## rock-salt HfC (Fm-3m)
GGA-PBEsol results
mean linear thermal expansion coefficient at 300 K: 5.270 10⁻⁶/K
mean Grüneisen parameter at 300 K: 1.578
heat capacity at constant pressure at 300 K: 37.92 J/(mol K)
entropy at 298.15 K: 39.16 J/(mol K)
expt.: linear thermal expansion coefficient 6.59 10⁻⁶/K (polycrystal, 298 to 885 K, interferometric dilatometry), heat capacity 34.4 J/(mol K) (298.15 K), standard entropy 41.21 J/(mol K) (298 K)

## zinc-blende GaSb
GGA-PBEsol results
mean linear thermal expansion coefficient at 300 K: 6.405 10⁻⁶/K
mean Grüneisen parameter at 300 K: 0.724
heat capacity at constant pressure at 300 K: 47.78 J/(mol K)
entropy at 298.15 K: 77.46 J/(mol K)
expt.: linear thermal expansion coefficient 6.9 10⁻⁶/K (zincblende, 300 K), Grüneisen parameter 0.75 (high-temperature value, thermal expansion), heat capacity 11.6 cal/(mol K) (298 K, calorimetry), standard entropy 77.36 J/(mol K) (298 K)

## fcc Pd, at 2 gigapascals
PET-OMAD-S (machine-learned potential) results
mean linear thermal expansion coefficient at 300 K: 11.06 10⁻⁶/K
mean Grüneisen parameter at 300 K: 2.598
heat capacity at constant pressure at 300 K: 24.38 J/(mol K)
entropy at 298.15 K: 34.98 J/(mol K)
expt.: Pd (Fm-3m) at ambient pressure: standard entropy 37.6 J/(mol K) (298.15 K, evaluated compilation); Pd (close-packed, Fm-3m) at ambient pressure: Grüneisen parameter 2.2; Pd (fcc (A1), Fm-3m) at ambient pressure: heat capacity 26.2 J/(mol K) (298 K); Pd (fcc, Fm-3m) at ambient pressure: linear thermal expansion coefficient 11.1 10⁻⁶/K (293 to 373 K)

## Mg4Ag3PdSb4 (P-43m)
PET-OMAD-S (machine-learned potential) results
mean linear thermal expansion coefficient at 300 K: 17.76 10⁻⁶/K
mean Grüneisen parameter at 300 K: 1.960
heat capacity at constant pressure at 300 K: 296.4 J/(mol K)
entropy at 298.15 K: 466.1 J/(mol K)

## Sc₂AgRh (P4/mmm)
GGA-PBEsol results
mean linear thermal expansion coefficient at 300 K: 12.54 10⁻⁶/K
mean Grüneisen parameter at 300 K: 1.992
heat capacity at constant pressure at 300 K: 99.16 J/(mol K)
entropy at 298.15 K: 149.68 J/(mol K)

## ordered Al₀.₅In₀.₅P (P4̄m2)
GGA-PBE results
mean linear thermal expansion coefficient at 300 K: 4.570 10⁻⁶/K
mean Grüneisen parameter at 300 K: 0.627
heat capacity at constant pressure at 300 K: 43.74 J/(mol K)
entropy at 298.15 K: 53.74 J/(mol K)

## B1 YS, at 0.5 gigapascals
PET-OMAD-S (machine-learned potential) results
mean linear thermal expansion coefficient at 300 K: 11.13 10⁻⁶/K
mean Grüneisen parameter at 300 K: 1.763
heat capacity at constant pressure at 300 K: 46.32 J/(mol K)
entropy at 298.15 K: 59.14 J/(mol K)

## beta-HgS (F4̄3m)
GGA-PBEsol results
mean linear thermal expansion coefficient at 300 K: 2.857 10⁻⁶/K
mean Grüneisen parameter at 300 K: 0.338
heat capacity at constant pressure at 300 K: 47.00 J/(mol K)
entropy at 298.15 K: 87.48 J/(mol K)
expt.: linear thermal expansion coefficient 7.7 10⁻⁶/K (zincblende, 300 K), heat capacity 48.8 J/(mol K) (sphalerite, 300 K), standard entropy 19.9 cal/(mol K) (metacinnabar)

## ordered AlSb₀.₂₅As₀.₇₅ (P4̄3m)
GGA-PBEsol results
mean linear thermal expansion coefficient at 300 K: 4.003 10⁻⁶/K
mean Grüneisen parameter at 300 K: 0.528
heat capacity at constant pressure at 300 K: 44.68 J/(mol K)
entropy at 298.15 K: 58.44 J/(mol K)
birefringence (extraordinary less ordinary index): 0.000

## Mg3Sb2 (C2/m)
PET-OMAD-S (machine-learned potential) results
mean linear thermal expansion coefficient at 300 K: 16.76 10⁻⁶/K
mean Grüneisen parameter at 300 K: 1.468
heat capacity at constant pressure at 300 K: 121.00 J/(mol K)
entropy at 298.15 K: 188.65 J/(mol K)
expt.: Mg3Sb2 (P-3m1): linear thermal expansion coefficient 22.3 10⁻⁶/K (polycrystal, 300 to 773 K, dilatometry), heat capacity 120 J/(mol K) (290 to 373 K); Mg3Sb2 (hexagonal, P-3m1): standard entropy 136.6 J/(mol K) (298 K)

## rock-salt MgSe (Fm3̄m)
GGA-PBEsol results
mean linear thermal expansion coefficient at 300 K: 16.75 10⁻⁶/K
mean Grüneisen parameter at 300 K: 1.706
heat capacity at constant pressure at 300 K: 48.24 J/(mol K)
entropy at 298.15 K: 65.96 J/(mol K)
expt.: heat capacity 47.98 J/(mol K) (rock salt, 298 K), standard entropy 62.76 J/(mol K) (rock salt, 298 K)

## cubic InAs (F4̄3m)
GGA-PBE results
mean linear thermal expansion coefficient at 300 K: 6.487 10⁻⁶/K
mean Grüneisen parameter at 300 K: 0.706
heat capacity at constant pressure at 300 K: 47.96 J/(mol K)
entropy at 298.15 K: 79.92 J/(mol K)
expt.: linear thermal expansion coefficient 5.19 10⁻⁶/K (zincblende), Grüneisen parameter 0.54 (298 K), heat capacity 47.4 J/(mol K) (300 K, listed as cv), standard entropy 74.7 J/(mol K) (298 K)

## rock-salt BaS (Fm-3m)
PET-OMAD-S (machine-learned potential) results
mean linear thermal expansion coefficient at 300 K: 12.96 10⁻⁶/K
mean Grüneisen parameter at 300 K: 1.369
heat capacity at constant pressure at 300 K: 48.92 J/(mol K)
entropy at 298.15 K: 80.76 J/(mol K)
expt.: linear thermal expansion coefficient 12 10⁻⁶/K (cubic, 298 to 1273 K), heat capacity 49.4 J/(mol K) (298.15 K, evaluated compilation), standard entropy 78.2 J/(mol K) (cubic, 298 K)

## L12 Pd₃Au (Pm3̄m)
PET-OMAD-S (machine-learned potential) results
mean linear thermal expansion coefficient at 300 K: 11.31 10⁻⁶/K
mean Grüneisen parameter at 300 K: 2.231
heat capacity at constant pressure at 300 K: 98.08 J/(mol K)
entropy at 298.15 K: 149.56 J/(mol K)

## rock-salt RbI (Fm3̄m), at 1 gigapascals
PET-OMAD-S (machine-learned potential) results
mean linear thermal expansion coefficient at 300 K: 31.70 10⁻⁶/K
mean Grüneisen parameter at 300 K: 1.642
heat capacity at constant pressure at 300 K: 51.78 J/(mol K)
entropy at 298.15 K: 113.74 J/(mol K)
expt.: RbI (Fm-3m) at ambient pressure: heat capacity 53.18 J/(mol K) (298 K), standard entropy 118.4 J/(mol K) (298 K); RbI (NaCl type, Fm-3m) at ambient pressure: linear thermal expansion coefficient 40.7 10⁻⁶/K; RbI (rock salt, Fm-3m) at ambient pressure: Grüneisen parameter 1.511 (single crystal, 298 K)

## ordered AlAs₀.₅P₀.₅ (P4̄m2)
DFT-LDA results
mean linear thermal expansion coefficient at 300 K: 3.363 10⁻⁶/K
mean Grüneisen parameter at 300 K: 0.500
heat capacity at constant pressure at 300 K: 42.62 J/(mol K)
entropy at 298.15 K: 48.14 J/(mol K)

## HfZr₃Ni₄Sn₄ (P4̄3m)
GGA-PBEsol results
mean linear thermal expansion coefficient at 300 K: 8.021 10⁻⁶/K
mean Grüneisen parameter at 300 K: 1.563
heat capacity at constant pressure at 300 K: 284.4 J/(mol K)
entropy at 298.15 K: 377.8 J/(mol K)

## CdS (Cmc2₁)
GGA-PBEsol results
mean linear thermal expansion coefficient at 300 K: 2.985 10⁻⁶/K
mean Grüneisen parameter at 300 K: 0.356
heat capacity at constant pressure at 300 K: 46.32 J/(mol K)
entropy at 298.15 K: 73.04 J/(mol K)
expt.: CdS (P63mc): Grüneisen parameter 0.49 (298 K), heat capacity 46.2 J/(mol K), standard entropy 70 J/(mol K) (298 K); CdS (hexagonal, P63mc): linear thermal expansion coefficient 4 10⁻⁶/K (300 K)

## antiperovskite La₃InN (Pm3̄m)
PET-OMAD-S (machine-learned potential) results
mean linear thermal expansion coefficient at 300 K: 8.075 10⁻⁶/K
mean Grüneisen parameter at 300 K: 1.062
heat capacity at constant pressure at 300 K: 121.55 J/(mol K)
entropy at 298.15 K: 237.95 J/(mol K)

## LuCo₃B₂ (P6/mmm)
PET-OMAD-S (machine-learned potential) results
mean linear thermal expansion coefficient at 300 K: 9.723 10⁻⁶/K
mean Grüneisen parameter at 300 K: 1.888
heat capacity at constant pressure at 300 K: 126.66 J/(mol K)
entropy at 298.15 K: 145.08 J/(mol K)

## KMgSb (P4/nmm)
GGA-PBEsol results
mean linear thermal expansion coefficient at 300 K: 21.87 10⁻⁶/K
mean Grüneisen parameter at 300 K: 1.248
heat capacity at constant pressure at 300 K: 73.56 J/(mol K)
entropy at 298.15 K: 118.08 J/(mol K)

## Ga4P3N (P-43m)
PET-OMAD-S (machine-learned potential) results
mean linear thermal expansion coefficient at 300 K: 4.836 10⁻⁶/K
mean Grüneisen parameter at 300 K: 0.689
heat capacity at constant pressure at 300 K: 170.40 J/(mol K)
entropy at 298.15 K: 196.80 J/(mol K)

## rock-salt TiN (Fm-3m)
GGA-PBEsol results
mean linear thermal expansion coefficient at 300 K: 6.749 10⁻⁶/K
mean Grüneisen parameter at 300 K: 1.845
heat capacity at constant pressure at 300 K: 37.42 J/(mol K)
entropy at 298.15 K: 29.96 J/(mol K)
expt.: linear thermal expansion coefficient 9.3 10⁻⁶/K (293 to 1273 K), heat capacity 36.2 J/(mol K), standard entropy 7.24 cal/(mol K) (298 K, nonstoichiometric compound)

## SrAg (P4/mmm)
PET-OMAD-S (machine-learned potential) results
mean linear thermal expansion coefficient at 300 K: 25.34 10⁻⁶/K
mean Grüneisen parameter at 300 K: 1.629
heat capacity at constant pressure at 300 K: 51.02 J/(mol K)
entropy at 298.15 K: 101.42 J/(mol K)